* BN (P63/mmc), P migration by the interstitial mechanism, hexagonal, charge -1: DFT-r2SCAN E_mig within the (0 0 1) plane 0.58 eV
* La4Cu3Ag (Pmm2): DFT-r2SCAN saturation magnetic polarisation J_s 0.036 T, spin polarization at the Fermi level 2 %
* monoclinic ordered W0.25Mo0.75 (#10): DFT-r2SCAN root-mean-square displacement of W along one axis at 0 K 0.026 angstrom, root-mean-square displacement of Mo along one axis at 0 K 0.031 angstrom
* PtSi on amorphous Al2O3: DFT-r2SCAN (remark: a learned potential made the glass; this method failed a lab check: effective work function on HfO₂) WF_eff 4.49 eV
* cubic ordered ZnSe0.25S0.75 (#215), S_Se center, in the growth that favours it most: r2SCAN with HSE06 band edges formation energy with the Fermi level at midgap -0.05 eV
* tetragonal SrIr2InSn (#129): DFT-r2SCAN electronic DOS at the Fermi energy 0.39 per eV per atom
* tetragonal zircon BiVO4 (#141), vanadium interstitial: DFT-HSE06 (remark: further charges may be stable) E(2+/+) - E_VBM 2.95 eV, E_CBM - E(2+/+) 0.79 eV
* Sr3AuN (Pm-3m): r2SCAN+rVV10 volume-normalised absorption cross-section of a small spherical particle in water over 400–700 nm 23 μm²/μm³, volume-normalised absorption cross-section of a small spherical particle in water over 700–1350 nm 25 μm²/μm³
* monoclinic Ti3Pt5 (#10): SevenNet-0 (machine-learned potential) (remark: doubtful: it relaxed to a cell whose proportions differ from the given one's by over 8%) volume per atom 15.7 A^3/atom [measured: Ti3Pt5 (Ibam): volume 15.21 Å³/atom (diffraction)]
* orthorhombic La2AuZn5 (#63): DFT-r2SCAN ΔE_f -0.49 eV per atom
* cubic GeHf5N8 (#216): DFT-PBEsol frequency of the lowest Γ-point optical mode (negative values denote imaginary frequencies) 61.37 cm^-1, birefringence (n_e − n_o) 0.000
* wurtzite BeSe (P63mc): DFT-r2SCAN highest linear electro-optical (Pockels) coefficient 0.45 pm/V, maximum electro-optic figure of merit n³r/ε (ε along the field) 0.78 pm/V